| Compound | Space group | System | Method | Remark | Result | measured |
|---|---|---|---|---|---|---|
| Ca4Cu3Al intermetallic | Pmm2 | - | DFT-r2SCAN | - | plasma frequency 3.95 eV; rms Fermi velocity 4.87 ×10⁵ m/s; resistivity times mean free path 16.8 ×10⁻¹⁶ Ω m²; lowest plasma frequency 2.98 eV; highest plasma frequency 4.74 eV; resistivity times mean free path along best axis 12.0 ×10⁻¹⁶ Ω m² | - |
| junction between β-Ga2O3 and β-Al0.25In0.25Ga1.5O3, strained to β-Ga2O3 (001) | - | - | a dielectric-dependent hybrid+SOC | this method failed a lab check: barrier for holes | hole barrier from the first layer into the second -0.007 eV | - |
| takedaite (tricalcium borate) | - | - | DFT-r2SCAN | - | band edge's slope at 300 K (conduction edge at a fixed lattice) -0.45 meV/K; band edge's zero point shift (conduction edge at a fixed lattice) -283 meV; band edge's shift at 300 K (conduction edge at a fixed lattice) -354 meV | - |
| Mg2NF | I41/amd | - | the study of doping limits (r²SCAN+rVV10, against HSE06's band edges) | - | n-type doping limit below the conduction-band bottom 0.18 eV; p-type doping limit above the valence-band top 1.31 eV; higher doping limit 1.31 eV | - |
| La5Sb4Te | Immm | - | r²SCAN+rVV10 | - | shear modulus 33 GPa; Young's modulus 84 GPa | - |
| fcc Al(110) contact to orthorhombic LaOS(111) | - | - | r²SCAN+rVV10 with HSE06 band edges | this method failed a lab check: a barrier's change between two metals on one substrate | electron barrier 1.17 eV; hole barrier 1.34 eV | - |
| rubidium potassium technetium oxide (RbK2TcO4) | I-42m | - | DFT-HSE06 | - | theoretical least direct gap 2.42 eV; theoretical band gap with spin-orbit coupling 2.08 eV | - |
| LaAu9Bi2 intermetallic | R-3m | - | DFT-HSE06 | - | theoretical band gap with spin-orbit coupling 0.00 eV | - |
| silver selenide (AgSe3) | I4/mmm | - | DFT-r2SCAN | - | states at the Fermi level 0.45 per eV per atom | - |
| nickel zinc oxide (Ni4ZnO8) | R-3m | - | CHGNet 0.3.0 (machine-learned potential) | - | elastic constant C44 18.30 GPa; Poisson's ratio (Hill average) 0.306; longitudinal speed of sound in a polycrystal 4.721 km/s; transverse speed of sound in a polycrystal 2.494 km/s; elastic Debye temperature 376.1 K | - |
| yttrium iridium aluminum germanide (Y2Ir4AlGe3) | P-4m2 | - | DFT-r2SCAN | - | reflectance (450 nm) 48 %; reflectance (550 nm) 47 %; reflectance (633 nm) 51 %; reflectance (650 nm) 52 % | - |
| Y2ZnO4 | C2/m | at 300 K | DFT-r2SCAN | - | median free path (heat carriers) 3.9 nm; median speed (heat carriers) 2.9 km/s; median lifetime (heat carriers) 1.3 ps | - |
| Al2Zn3SeS5 | R3 | hole carriers | r²SCAN+SOC | - | Seebeck coefficient at 900 K (doping 1e+18 per cm³) 726 μV/K; Seebeck coefficient at 900 K (doping 1e+19 per cm³) 528 μV/K; Seebeck coefficient at 900 K (doping 1e+20 per cm³) 330 μV/K; Seebeck coefficient at 900 K (doping 1e+21 per cm³) 139 μV/K | - |
| junction between PbSnO3 and BaZr0.5Sn0.5O3, strained to BaSnO3 (001) | - | - | a dielectric-dependent hybrid+SOC | this method failed a lab check: barrier for electrons | electron barrier from the first layer into the second 2.806 eV | - |
| langasite-type calcium tantalum gallium silicate | - | - | DFT-r2SCAN | - | volume 12.3 Å³ per atom | volume = 12.34 Å³/atom (293 K, diffraction) |
| HfNi2Pd intermetallic | P4/mmm | - | DFT-r2SCAN | - | states at the Fermi level 0.22 per eV per atom | - |
| TiNbZn intermetallic | C2/m | - | DFT-r2SCAN | - | mean Bader charge (Ti) 0.83 e; mean Bader charge (Nb) -0.11 e; mean Bader charge (Zn) -0.72 e | - |
| Ba5Hf2N6 | P-1 | - | DFT-HSE06 | - | theoretical band gap 2.40 eV | - |
| CaH4As2O8 | P-1 | (010) surface, ending in half a plane of H over H and O | DFT-r2SCAN | - | surface energy 0.34 J/m² | - |
| Mo2AlRh intermetallic | Pmm2 | - | DFT-PBEsol | - | formation energy -0.17 eV per atom | - |
| β-ditin pyrophosphate | P-1 | - | DFT-r2SCAN | - | mean electron effective mass 0.88 electron masses | - |
| Ta2CSeTe | P3m1 | - | r²SCAN+D3(BJ) | - | bulk modulus 70 GPa | - |
| CaLaIn6 intermetallic | P4/mmm | - | DFT-r2SCAN | - | field gradient Vzz (Ca) -0.18 ×10²¹ V/m²; field gradient's asymmetry (Ca) 0.00; quadrupole coupling size (Ca) 0.178 MHz; highest NQR line (Ca) 0.038 MHz; field gradient Vzz (La) 0.84 ×10²¹ V/m²; field gradient's asymmetry (La) 0.00 | - |
| TbAl2 | Fd-3m | (100) surface, ending in half a plane of Al over Tb | DFT-r2SCAN | - | surface energy 1.52 J/m² | - |
| C5H6N2NiO6 | P-1 | - | r²SCAN+U+rVV10 | - | formation energy -0.76 eV per atom | - |
| Ta2NbCN2 | Cm | - | DFT-HSE06 | - | volume 10.9 Å³ per atom | - |
| Y4NS3 | I4/mmm | - | PET-MAD-S 1.6 (machine-learned potential) | - | lowest optical phonon at the zone centre (negative if imaginary) -34.13 cm⁻¹ | - |
| SiGeO4 | P1 | - | DFT (LDA) | doubtful: it includes the strain energy of another functional's geometry | energy of mixing from SiO2 and GeO2 in the C2/c structure 15.28 meV/atom | - |
| scandium uranium sulfide (ScUS3) | Cmcm | T = 300 K | DFT-r2SCAN | - | cubic forces at classical thermal displacements percent of harmonic 16; four phonon percent of heat carrying phonons scattering 9; tunnelling percent of conductivity 3 | - |
| indium gallium oxide (InGa7O12) | P-1 | vacancy on the O sublattice, on the 2i (0.06, 0.27, 0.04) site | r²SCAN with HSE06 band edges | further charges may be stable | emission width at 300 K (hole capture at charge 0) 0.62 eV | - |
| Sr2PtZn3 | Fmmm | - | the bands' velocities (r²SCAN, with PBEsol's spin-orbit correction) | - | plasma energy in r2SCAN, with any correction for spin-orbit coupling 4.28 eV | - |
| calcium chromium fluoride (CaCrF4) | I4/mcm | - | r²SCAN+U | - | bulk modulus 85 GPa | - |